DFT results

When the rubidium gold selenide RbAu$_{3}$Se$_{2}$ (P$\bar{3}$m1) (+1.5% uniaxial strain along [0001], other dimensions held) is calculated with HSE06@PBE, the calculated smallest direct gap is 2.632 eV. When GaAlAsSb (R3m) (-1% uniaxial strain along [0001]) is calculated with HSE06@PBE, the calculated bandgap energy is 1.04 eV. When BaThAsTe (R3m) is calculated with r2SCAN+rVV10, the crystal density is 7.07 g/cm^3, the decomposition energy (negative if stable) is 225 meV atom⁻¹, the cohesive energy E$_{c}$ is 5.17 eV per atom and the DOS(E$_{F}$) is 0.57 per eV per atom. When the sodium magnesium rhodium hydride NaMgRhH$_{6}$ (F$\bar{4}$3m) is calculated with r²SCAN, the net spin moment is 0.00 μB per atom. When indium trifluoride (R$\bar{3}$c) (at 10 GPa) is calculated with r²SCAN, the softest optical mode frequency at q = 0 (negative if unstable) is 66.76 1/cm. When CrAsO4 (Cmcm) is calculated with r²SCAN, the crystal density is 4.77 g/cm^3 and the cohesive energy E$_{c}$ is 4.72 eV per atom. When hcp elemental magnesium (P6$_{3}$/mmc) (+1.5% biaxial strain in the (0001) plane) is calculated with EAM (force field), the softest optical mode frequency at q = 0 (negative if unstable) is 115.7 1/cm. We ran PBE on the barium palladium silicide BaPdSi (P2$_{1}$3) and found that its cell volume per atom is 25.4 Å³/atom. As measured, unstrained Sn (I41/amd) has a volume of 27.05 Å³/atom (diffraction). We ran PET-OMAD-S (machine-learned potential) on β-elemental tin (+0.8% biaxial strain in the (001) plane) and found that its cell volume per atom is 27.1 Å³/atom. We ran r2SCAN+rVV10, from the optical spectrum on dipotassium ditelluride (Cmcm) and found that its ω$_{p}$,intra is 2.51 eV. We ran r2SCAN+U on the magnesium vanadium fluoride MgVF$_{6}$ (P$\bar{1}$) and found that its crystal density is 3.15 g/cm^3 and its decomposition energy (negative if stable) is -34 meV atom⁻¹. When the nickel oxide Ni$_{7}$O$_{8}$ (Fm$\bar{3}$m) (temperature: 1600) is calculated with PET-OMat, by classical dynamics at 300 K, the linear thermal expansion coefficient at room temperature from molecular dynamics with a universal interatomic potential is 11.9 ppm/°C.